Task: estimate the r2SCAN result for Y2InGa3 (Fmmm).
Answer: V/N 22.3 Å³ per atom

Task: estimate the r2SCAN+rVV10 result for CeErTe3 (Cmcm).
Answer: V/N 32.6 Å³ per atom

Task: estimate the r2SCAN result for monoclinic RbMgSn (C2/m, no. 12).
Answer: V/N 36.0 Å³ per atom

Task: estimate the r2SCAN result for trigonal PbTc₂O₃F₆ (P-3m1, no. 164).
Answer: V/N 17.1 Å³ per atom

Task: estimate the r2SCAN+rVV10 result for monoclinic C₁₄H₁₀Cl₂N₄ (C2/c, no. 15).
Answer: V/N 10.6 Å³ per atom

Task: estimate the SevenNet-l3i5 (machine-learned potential) result for V2RuPt (Pmmm) (1 + 1 superlattice).
Answer: V/N 14.0 Å³ per atom

Task: estimate the r2SCAN+U result for NiAlIrO6 (P-31c).
Answer: V/N 9.9 Å³ per atom

Q: What does HSE06 give for tetragonal Li₂MgSnTe₄ (I-4, no. 82)?
A: The V/N is 32.8 Å³ per atom.

Q: What does PBEsol give for hexagonal Zr₅Ta (P-62m, no. 189)?
A: The V/N is 21.6 Å³ per atom.

Measurements on NaF (Fm-3m) find a volume of 12.49 Å³/atom (341 K, diffraction).
Q: What does SevenNet-l3i5 (machine-learned potential) give for rock-salt NaF (Fm-3m, no. 225)?
A: The V/N is 13.0 Å³ per atom.

Task: estimate the r2SCAN+rVV10 result for HgInSBr (P3m1).
Answer: V/N 28.1 Å³ per atom

Q: What does MACE-MPA-0 (machine-learned potential) give for tetragonal LaAu₂ZnGe (P4/nmm, no. 129)?
A: The V/N is 21.4 Å³ per atom.

Q: What does PET-OMat-S (machine-learned potential) give for tetragonal NbAu₄ (I4/m, no. 87) (uniaxial [001] strain of -0.8%)?
A: The V/N is 17.8 Å³ per atom.

Task: estimate the r2SCAN result for monoclinic LiPu(HF₂)₂F₂ (P2₁/c, no. 14).
Answer: V/N 11.6 Å³ per atom

Q: What does r2SCAN-L give for tetragonal Rh₂ZnB₂ (I4/mmm, no. 139)?
A: The V/N is 11.0 Å³ per atom.

Q: What does r2SCAN give for SrPd2SnSi (P4/nmm)?
A: The V/N is 20.6 Å³ per atom.